At the DFT-HSE06 level, TiO (Cm) shows a theoretical VBM–CBM gap of 0.00 eV.

At the DFT-r2SCAN level, Na2(IO3)(OH) (Pmn2_1, orthorhombic) shows a theoretical VBM–CBM gap of 4.09 eV.

According to DFT-PBEsol, AlZr2Sn (I4/mmm, tetragonal) has a theoretical VBM–CBM gap of 0.00 eV.

At the DFT-HSE06 level, FrRh5S8 (C2/m, monoclinic) shows a theoretical VBM–CBM gap of 1.37 eV.

According to DFT-r2SCAN, the (010) surface of Ba3Au4 (Immm) (11.7 Å film) has a theoretical VBM–CBM gap of 0.00 eV.

According to DFT-HSE06, C4H4F3LiO6S (P2_1/c, monoclinic) has a theoretical VBM–CBM gap of 8.05 eV.

According to DFT-HSE06, Zr2CuZn (P4/mmm, tetragonal) (on the lattice of Zr2AuZn) has a theoretical VBM–CBM gap of 0.00 eV.

According to DFT-r2SCAN, Mg4B2S6O25 (P-3) has a theoretical VBM–CBM gap of 6.97 eV.

At the rVV10 level, W4S3Se5 (P3m1, trigonal) (-1.2% biaxial strain in the (0001) plane) shows a theoretical VBM–CBM gap of 0.48 eV.

According to DFT (LDA), Pd4InGaAl4 (C2/m, monoclinic) has a theoretical VBM–CBM gap of 0.00 eV.

According to r2SCAN0, Hg4Zn4Se7Te (P3m1, trigonal) has a theoretical VBM–CBM gap of 0.63 eV.

At the r2SCAN+rVV10 level, HfSb2 (Immm, orthorhombic) (no spin) shows a theoretical VBM–CBM gap of 0.00 eV.

At the DD-RSH-CAM with spin-orbit coupling level, Mg2Sn2AsP3 (C2) shows a theoretical VBM–CBM gap of 2.04 eV.

At the HSE06+D3(BJ) level, Sb2AsS2 (C2/m, monoclinic) shows a theoretical VBM–CBM gap of 0.60 eV.

According to B3LYP, cubic BaTiO3 (Pm-3m, cubic) has a theoretical VBM–CBM gap of 3.49 eV. Experiment gives BaTiO3 (Pm-3m) a band gap of 3.41 eV (thermal gap from high-temperature equilibrium conductivity (above 600 C), conductivity minimum vs PO2).

At the DFT-HSE06 level, K3CoRh2Se6 (C2/m, monoclinic) shows a theoretical VBM–CBM gap of 1.75 eV.

According to DFT-r2SCAN, Pb2Zn3S2Se3 (R3m) has a theoretical VBM–CBM gap of 0.44 eV.

At the r2SCAN-L level, Zn7S3Se4 (Imm2, orthorhombic) shows a theoretical VBM–CBM gap of 1.73 eV.

At the DD-r2SCANH level, Na5Nd4Ge4O16F (I-4, tetragonal) (remark: 4f levels left out) shows a theoretical VBM–CBM gap of 7.39 eV.

According to DFT-r2SCAN, Ca3Al4Si2 (C2/m) has a theoretical VBM–CBM gap of 0.00 eV.

At the DFT-HSE06 level, alpha-Ti (+1% uniaxial strain along [11-20]) shows a theoretical VBM–CBM gap of 0.00 eV. When unstrained Ti (P63/mmc) is measured, the band gap is 0 eV (a metal, no gap).

According to GW (G0W0 from r2SCAN), Al7P3As2Sb2 (R3m, rhombohedral) (on the lattice of Ga7P3As2Sb2) has a theoretical VBM–CBM gap of 0.99 eV.

At the DFT-HSE06 level, Li3Mn2Br8 (C2/m) shows a theoretical VBM–CBM gap of 0.00 eV.

According to DFT-HSE06, Pb2Sn3HgSe6 (Cm, monoclinic) has a theoretical VBM–CBM gap of 0.83 eV.